With vdW-DF-cx, we obtain for orthorhombic NiAu4 [Immm, #71] (at the lattice parameters of PdAu4) a near-Fermi-level density of states (DOS, window half-width ≈ 0.2 eV) of 0.620 states/eV per atom.
Calculations on C8H8F4I2N2 [P21/c] with r²SCAN+rVV10 yield an atomic volume of 12.7 Å³/atom. When C8H8F4I2N2 (P21/c) is measured, the volume is 13.28 Å³/atom (90 K, diffraction).
Calculations on the Zr 3d5/2 core level of orthorhombic Zr3N4 [Pnma, #62] with HSE06 yield a core-electron binding energy (CEBE) measured from the VB top of 178.39 eV.
With r2SCAN, we obtain for monoclinic YNbO4 a formation energy of -3.47 eV per atom.
With r2SCAN, we obtain for tetragonal BaAu4 [I4/mmm, #139] a ρλ along the worst axis of 76.0 ×10⁻¹⁶ Ω m².
Calculations on rock-salt InSe [Fm-3m] with r²SCAN+D3(BJ) yield a near-Fermi-level density of states (DOS, window half-width ≈ 0.2 eV) of 0.479 states/eV per atom and a mean Fermi velocity ⟨vF⟩ of 8.468 10⁵ m/s.
Calculations on SrLaMg2Ru [P4/mmm] with r2SCAN yield a modulus of rigidity (G) of 20.9 GPa, a tensile modulus of 53.8 GPa, a Poisson ratio of 0.29, a mass density of 4.24 g/cm3, a B of 39.8 GPa and an AU of 2.0.
With r²SCAN+rVV10, we obtain for the AgCd2GaS4(010)/TlErS2(0001) interface a work per unit area to separate the interface into two free surfaces of 0.31 J m⁻², a closest atomic contact across the interface of 3.15 Å and an interface dipole (ID) of 1.16 eV.
With r²SCAN+rVV10, we obtain for monoclinic Fr2Pb3I8 [C2/m, #12] a hull distance of 59 meV/atom, a mass density of 5.09 g/cm3 and a ΔHf (incl. SOC) of -0.946 eV per atom.
Calculations on a-SnO2–Ga2O3–Al2O3–In2O3 (81 mol% SnO2, 8.3 mol% Ga2O3, 5.4 mol% Al2O3, 5.4 mol% In2O3) with r²SCAN+rVV10 (remark: a learned potential made the glass) yield an average Born dynamical charge of aluminum of 2.98 e, an average Born dynamical charge of gallium of 3.11 e, an average Born dynamical charge of indium of 3.38 e, an average Born dynamical charge of oxygen of -2.05 e and an average Born dynamical charge of tin of 4.07 e.
With r²SCAN+U, we obtain for monoclinic Y2TiVO6 [P21/c, #14] an electron band mass of 2.00 m₀.
Calculations on rhombohedral YBiMg2O6 [R3, #146] with r2SCAN yield an electron effective mass mn* (density of states) of 0.57 m₀, an effective density of states for electrons at T = 300 K of 1.1e+19 cm⁻³, a ΔE to next CB of 4.35 eV, a hole effective mass of 6.8 m₀, a m*_DOS,h of 20 m₀ and an effective density of states in the valence band at 300 K of 2.3e+21 cm⁻³.
With r2SCAN, we obtain for SrLaAg10 [Pmmm] an electric field gradient Vzz at Sr of 5.10 ×10²¹ V/m², an asymmetry parameter η of the Sr EFG tensor of 0.13, a magnitude of the Sr quadrupole coupling constant of 37.6 MHz, a highest Sr NQR frequency of 6.26 MHz, an electric field gradient Vzz at La of 8.20 ×10²¹ V/m² and an asymmetry parameter η of the La EFG tensor of 0.12.
With r2SCAN, we obtain for monoclinic Ni4VW3O16 [C2, #5] a formation energy of -1.94 eV per atom.
Calculations on orthorhombic Zn3MnO4 [Pmn21, #31] with r²SCAN+U yield a mean combined spin moment of each Mn atom and the polarization it induces of 5 Bohr magnetons.
With r²SCAN+rVV10, we obtain for tetragonal Ba2Ca2Sb2S [I4/mmm, #139] an electric field gradient Vzz at Ba of -7.68 ×10²¹ V/m², an asymmetry parameter η of the Ba EFG tensor of 0.00, a magnitude of the Ba quadrupole coupling constant of 43.8 MHz, a highest Ba NQR frequency of 21.9 MHz, an electric field gradient Vzz at Ca of -5.11 ×10²¹ V/m² and an asymmetry parameter η of the Ca EFG tensor of 0.12.